DFT results

Crystal	Symmetry	System	expt.	Theory	Remark	Result
(10-11)-oriented Ce2SeF4 surface	R-3m	3.5 Å thin film	-	SevenNet-l3i5+D3(BJ) (machine-learned potential)	-	surface energy γ 0.78 J/m^2
yttrium scandium gallium nitride (YSc2GaN4)	Cmmm	-	-	PET-OMat-S (machine-learned potential)	-	softest optical mode frequency at q = 0 (negative if unstable) 32.54 cm^-1
Ti2MnIr2AuAl2	P-4m2	-	-	DFT-r2SCAN	-	volume 14.3 Å³/atom
Zr2CuZn intermetallic	P4/mmm	-	-	DFT-r2SCAN	-	Im ε_inter at ħω = 3 eV 13; Im ε_inter at ħω = 5 eV 8.6
magnesium tin telluride (MgSn3Te4)	P4/mmm	-	-	r²SCAN+rVV10	-	Im ε_inter at ħω = 0.5 eV 6.5; Im ε_inter at ħω = 0.75 eV 16; Im ε_inter at ħω = 1 eV 28; Im ε_inter at ħω = 1.25 eV 41; Im ε_inter at ħω = 1.5 eV 53; Im ε_inter at ħω = 2 eV 33
Ir4ZnAl3 intermetallic	R-3m	-	-	DFT-r2SCAN	-	unscreened plasma energy of the conduction electrons 5.74 eV; minimum unscreened plasma energy over polarizations 5.59 eV; ħω of the lowest plasmon 20.39 eV; solar-weighted absorptance of an optically thick sample 46 %; visible transmittance T_vis at a film thickness of 10 nm 32 %; spectral width of the hyperbolic regime 0.00 eV
Au2GeSiS4	Fmm2	using the Ag2GeSiS4 cell parameters	-	DFT-PBEsol	without LO-TO splitting	highest optical phonon frequency at Γ 487 cm^-1
monoclinic potassium chlorate(V)	P21/m	-	band gap = 8.0 eV (reflection and photoemission yield spectra)	HSEsol	-	calculated band-gap energy 7.29 eV
CrCoRuSi	F-43m	-	-	r²SCAN + SOC	-	magnetic polarization J (spin only) 0.73 T
Ir4Ga3Al	P4/mmm	-	-	DFT-PBEsol	-	volume 13.7 Å³/atom
C3HITe3	P21/c	4 GPa	-	r²SCAN+D4+SOC	-	calculated minimum vertical band gap 1.010 eV
Y2PtZn5 intermetallic	Cmcm	-	-	DFT-r2SCAN	-	Re(ε) at 633 nm -16; imaginary part of the dielectric constant at a wavelength of 633 nm 14